When double perovskite La₂ZnPtO₆ is calculated with GW (G0W0 from r²SCAN), the calculated Eg^dir is 3.41 eV, the renormalisation factor Z at the valence-band maximum is 0.76, the quasiparticle residue at the bottom of the conduction band is 0.78, the calculated E_gap with SO coupling is 3.30 eV and the calculated spin-orbit-corrected direct band-gap energy is 3.30 eV.

We ran HSE06 on Sn₂Ge₂O₇ in P-1, no. 2 and found that its calculated Eg^dir is 3.10 eV, its calculated E_gap with SO coupling is 3.08 eV and its calculated spin-orbit-corrected direct band-gap energy is 3.10 eV.

We ran HSE06 on Cs₂RbLaCl₆ in C2/m, no. 12 and found that its calculated Eg^dir is 6.59 eV and its calculated E_gap with SO coupling is 6.42 eV.

Measurements on BaS (Fm-3m) find a smallest direct gap of 3.94 eV (NaCl type, single crystal, 2 K, direct gap at X point). We ran B3LYP on NaCl-type barium monosulfide (on the r2SCAN+rVV10 structure) and found that its calculated Eg^dir is 3.70 eV.

When AsTeBr in R3m, no. 160 is calculated with HSE06+D3, the calculated Eg^dir is 1.51 eV, the calculated E_gap with SO coupling is 1.23 eV, the calculated density is 5.72 g/cm^3 and the energy relative to the most stable decomposition products is 7 meV atom⁻¹.

We ran HSE06 on CeBiFe₂O₆ in Pc, no. 7 and found that its calculated Eg^dir is 2.30 eV.

When CdMn₂(P₂O₇)₂ in P-1, no. 2 is calculated with HSE06, the calculated Eg^dir is 3.27 eV.

We ran HSE06 on BeInAl₂AsSe₄ in P1, no. 1 and found that its calculated Eg^dir is 2.95 eV and its calculated E_gap with SO coupling is 2.85 eV.

In the lab, Bi4O4I3Cl (alloy, P4/nmm) shows a band gap of 1.81 eV (optical absorption edge). We ran HSE06 on Bi4O4I3Cl in Amm2 and found that its calculated Eg^dir is 2.35 eV.

Measurements on CdS (hexagonal, P63mc) find a density of 4.83 g/cm³ (293 K). Measurements on CdS (sphalerite, F-43m) find a band gap of 2.42 eV (298 K). We ran HSE06 on cadmium monosulfide (CdS) in P6₃mc, no. 186 and found that its calculated Eg^dir is 2.12 eV, its calculated density is 4.71 g/cm^3 and its energy relative to the most stable decomposition products is -430 meV atom⁻¹.

When NiSbO2Cl in P21/m is calculated with HSE06, the calculated Eg^dir is 3.34 eV and the calculated E_gap with SO coupling is 3.23 eV.

When LiTl(NO3)2 in C2/c is calculated with HSE06, the calculated Eg^dir is 4.72 eV, the calculated E_gap with SO coupling is 4.60 eV and the calculated spin-orbit-corrected direct band-gap energy is 4.60 eV.